rock-salt NaI, under 1 GPa by PBEsol (remark: without LO-TO splitting) -> highest zone-center phonon 139 cm-1 [expt.: NaI (Fm-3m): highest zone-centre phonon = 115 cm⁻¹ (film, far-infrared transmission)]
α-CaAlF5 (C2/c, #15) by r2SCAN+rVV10 (remark: without LO-TO splitting) -> highest zone-center phonon 705 cm-1
In2PAs (I-42d) by PBEsol (remark: without LO-TO splitting) -> highest zone-center phonon 319 cm-1
C2 Si1 Zr1 (R3m, #160) by PBEsol (remark: without LO-TO splitting) -> highest zone-center phonon 761 cm-1
Au2CuIn (P-6m2) by PBEsol (remark: without LO-TO splitting) -> highest zone-center phonon 206 cm-1
Rb2 S4 W1 (Pnma, #62) by r2SCAN+rVV10 (remark: without LO-TO splitting) -> highest zone-center phonon 497 cm-1
InGa3Sb4 (R3m), on the lattice of InAl3Sb4 by PBE (remark: without LO-TO splitting) -> highest zone-center phonon 201 cm-1
hexagonal close-packed Y by AM05 (remark: without LO-TO splitting) -> highest zone-center phonon 155 cm-1
Al3 Cl1 Na4 O12 Ti3 (P-43n, #218) by r²SCAN (remark: without LO-TO splitting) -> highest zone-center phonon 930 cm-1
parascandolaite (KMgF3) by HSE06 (remark: without LO-TO splitting) -> highest zone-center phonon 443 cm-1 [expt.: highest zone-centre phonon = 456.7 cm⁻¹ (single crystal, infrared reflectivity at room temperature)]
ordered Zr0.5Ti0.5Si (P2_1/m, #11) by PET-MAD-S 1.6 (machine-learned potential) (remark: without LO-TO splitting) -> highest zone-center phonon 422 cm-1
Mg2 Si2 Sr1 (P-3m1, #164) by PBEsol (remark: without LO-TO splitting) -> highest zone-center phonon 283 cm-1
Ba2 Ca1 O6 Te1 (I4/m, #87) by PBE (remark: without LO-TO splitting) -> highest zone-center phonon 701 cm-1 [expt.: Ba2 Ca1 O6 Te1 (Fm-3m): highest zone-centre phonon = 748 cm⁻¹ (powder, Raman)]
In2 N4 Sc1 Y1 (C2/m, #12) by MACE-MPA-0+D3(BJ) (machine-learned potential) (remark: without LO-TO splitting) -> highest zone-center phonon 514 cm-1
CrB-type CaSi (Cmcm), +1.6% biaxial strain in the (001) plane, other dimensions held by PET-OMAD-S (machine-learned potential) (remark: without LO-TO splitting) -> highest zone-center phonon 374 cm-1 [expt.: CaSi (Cmcm): highest zone-centre phonon = 355.9 cm⁻¹ (film, micro-Raman at room temperature)]
Si5 Sn1 (R32, #155) by PBEsol (remark: without LO-TO splitting) -> highest zone-center phonon 308 cm-1